Calculated properties

Crystal  Symmetry  System  Method  Remark  Result  measured
Ag₂InAlTe₄  I4̄, tetragonal  -  r2SCAN+rVV10  -  BTE-calculated LTC along the a axis at 300 K using r2SCAN 1.48 W/m-K; component of the lattice thermal conductivity tensor along b at 300 K (DFT-r2SCAN, BTE) 1.48 W/m-K; lattice thermal conductivity κL in the c direction at 300 K from the phonon BTE with the r2SCAN functional 1.38 W/m-K; Λ50 at 300 K (phonon BTE, r2SCAN) 79.9 nm; isotope-pure κph at T = 300 K, averaged over directions (BTE, r2SCAN) 1.45 W/m-K; Γ_4ph/Γ_total of heat-carrying phonons at 300 K (r2SCAN, BTE) 29.0 %  -
CuFeF₆  R3̄, rhombohedral  -  HSE06  -  calculated lowest direct bandgap 3.21 eV  -
3R-GaSe  -  [11̄00] axis strained uniaxially by +2.4%  PET-OMat-S+D3(BJ) (machine-learned potential)  -  strain energy per atom 3.515 meV/atom; uniaxial tensile stress (negative in compression) 1.904 GPa  -
CaWO₄  I4₁/a, tetragonal  -  LDA  -  volume 12.2 A^3/atom  volume = 13.03 Å³/atom (diffraction)
Ca₂(Cl₂)(SO₄)₂  C2/m, monoclinic  -  r²SCAN  -  volume 15.9 A^3/atom  -
Au₂O₃  Fdd2, orthorhombic  -  r²SCAN  -  ΔHf -0.14 eV atom⁻¹  formation enthalpy = -12.98 kJ/mol (298 K)
Cu2FeSnS4  P-42m  -  r²SCAN  -  second-order elastic constant C11 103 GPa; second-order elastic constant C12 68.1 GPa; second-order elastic constant C13 62.9 GPa; second-order elastic constant C33 98.3 GPa; second-order elastic constant C44 40.1 GPa; second-order elastic constant C66 46.0 GPa  -
Zr₂VB₆  P6/mmm, hexagonal  -  r²SCAN  -  orbital-resolved DOS at EF for Zr 4d (eV⁻¹ per Zr atom) 0.32; orbital-resolved DOS at EF for V 3d (eV⁻¹ per V atom) 0.91; orbital-resolved DOS at EF for B 2p (eV⁻¹ per B atom) 0.062  -
LiMgPS₄  I4̄, tetragonal  -  r²SCAN  -  effective hole mass parallel to the ab plane 1.9 m₀; effective hole mass along the crystallographic c axis 1.9 m₀  -
ZnS0.0625Se0.9375/Hg0.5625Zn0.4375S on ZnSe(001)  -  -  HSE06 with spin–orbit coupling  -  conduction-band offset (Hg₀.₅₆₂₅Zn₀.₄₃₇₅S minus ZnS₀.₀₆₂₅Se₀.₉₃₇₅) -1.151 eV; valence-band offset (ZnS₀.₀₆₂₅Se₀.₉₃₇₅ minus Hg₀.₅₆₂₅Zn₀.₄₃₇₅S) 0.207 eV; calculated band gap Eg of ZnS₀.₀₆₂₅Se₀.₉₃₇₅ 2.345 eV; calculated band gap Eg of Hg₀.₅₆₂₅Zn₀.₄₃₇₅S 1.400 eV  -
TiNbGaC  P63mc  -  SevenNet-0 (machine-learned potential)  -  second-order elastic constant C44 60.87 GPa; Poisson's ratio (Voigt–Reuss–Hill average) 0.321  -
C9H18N2O2  P-1  -  r2SCAN+rVV10  -  N 2p PDOS per atom integrated over occupied states 3.9; barycentre of the filled part of the N 2p band referenced to the valence band edge Ev -4.98 eV  -
PbCl4  C2/c  at 1.5 GPa  r2SCAN+D3(BJ)  -  d_max from Cl to its first coordination shell 2.395 Å; volumetric strain -11.00 %  -
K2Ni3F8  C2/m  at 300 K  r2SCAN+U  -  phononic part of the thermal conductivity for heat flow along the crystallographic a axis 2.3 W/m-K; lattice thermal conductivity κl in the b direction 3.5 W/m-K; κL along c 3.8 W/m-K  -
Ca₂Zn₃Al₅  Ibam, orthorhombic  -  r²SCAN  -  real part of the dielectric constant at a wavelength of 633 nm 2.4; imaginary dielectric function ε2(633 nm) 25  -
LiCoSe₂  P3̄m1, trigonal  -  r²SCAN  -  Li-site Vzz -0.033 ×10²¹ V/m²; EFG asymmetry (Li) 0.00; magnitude of CQ(Li) 0.032 MHz; highest zero-field quadrupole resonance frequency of the Li nuclei 0.016 MHz; Co-site Vzz 1.80 ×10²¹ V/m²; EFG asymmetry (Co) 0.00  -
Ba2CrTaO6  P63/mmc  -  r2SCAN+U  -  net spin moment 0.00 μB per atom  -
AgAlCr₄Se₈  F4̄3m, cubic  -  r²SCAN  -  mean Bader atomic volume of silver 22.2 Å3; mean Bader atomic volume of aluminum 7.1 Å3; mean Bader atomic volume of chromium 10.9 Å3; mean Bader atomic volume of selenium 28.5 Å3  -
Ga2O3  Pbcn  Er on Ga's site  r2SCAN with HSE06 band edges  further charges may be stable; 4f levels left out  donor level (0/+) above Ev 0.95 eV; donor level (0/+) below Ec 3.35 eV  -
Fe₃Co  Imma, orthorhombic  -  r²SCAN  -  cobalt site moment 1.98 Bohr magnetons  -
Sr₂LuPaO₆  P2₁/c, monoclinic  -  r²SCAN  -  Sr-site Vzz -5.36 ×10²¹ V/m²; EFG asymmetry (Sr) 0.20; magnitude of CQ(Sr) 39.5 MHz; highest zero-field quadrupole resonance frequency of the Sr nuclei 6.57 MHz; Lu-site Vzz 4.33 ×10²¹ V/m²; EFG asymmetry (Lu) 0.27  -
MgPb3S4  R-3m  -  PET-OMAD-S (machine-learned potential)  without LO-TO splitting  highest optical phonon frequency at Γ 278 1/cm  -
Cs3KNa2I6  C2/m  -  r2SCAN+rVV10  -  K-site Vzz 0.77 ×10²¹ V/m²; EFG asymmetry (K) 0.45; magnitude of CQ(K) 1.12 MHz; highest zero-field quadrupole resonance frequency of the K nuclei 0.578 MHz; Na-site Vzz 0.187 ×10²¹ V/m²; EFG asymmetry (Na) 0.47  -
Cs₃H₂I₃  P1̄, triclinic  -  HSE06  -  calculated band gap Eg 4.89 eV  -
Ta3CoAl2C  Fd-3m  -  r²SCAN  -  volume-normalised absorption cross-section of a small spherical particle in water over 400–700 nm 14 μm²/μm³; volume-normalised absorption cross-section of a small spherical particle in water over 700–1350 nm 4.7 μm²/μm³  -
Th₂(BO₄)(PO₄)  P2₁/c, monoclinic  -  HSE06  -  calculated band gap Eg 6.66 eV  -
NbV₂Rh₃  P4/mmm, tetragonal  -  r²SCAN  -  bare Drude plasma energy 5.31 eV; minimum principal-axis bare plasma energy ħω_p,min 3.82 eV; lowest plasmon energy 10.28 eV; localized surface plasmon resonance quality factor −ε1/ε2 at 633 nm 0.01; solar absorptance αs (opaque) 34 %; T_lum (film thickness 10 nm) 11 %  -
YGeF7  P21/c  at 600 K  r²SCAN  -  frequency at which the normalised accumulated lattice thermal conductivity for 100 nm crystallites reaches 50% 56 1/cm; frequency at which the normalised accumulated lattice thermal conductivity for 100 nm crystallites reaches 90% 266 1/cm  -
Ca₂AgHgAs₂  P6̄m2, hexagonal  in the unit cell of Ca₂AgAuAs₂  PBEsol  -  electronic DOS in a window of about ±0.2 eV centered on the Fermi energy 0.487 states/eV per atom  -
V3B4  Immm  -  LAK  -  electronic DOS in a window of about ±0.2 eV centered on the Fermi energy 0.377 states/eV per atom  -
K₂WO₃S  C2/m, monoclinic  -  r²SCAN  -  calculated lowest direct bandgap 3.87 eV; calculated Eg (with SOC) 3.81 eV  -
CaWON2  P1  holes  HSE06 with spin–orbit coupling  -  maximum PF/τ at 300 K 12 ×10¹⁰ W/(m K² s); maximum PF/τ at 600 K 25 ×10¹⁰ W/(m K² s); maximum PF/τ at 900 K 32 ×10¹⁰ W/(m K² s)  -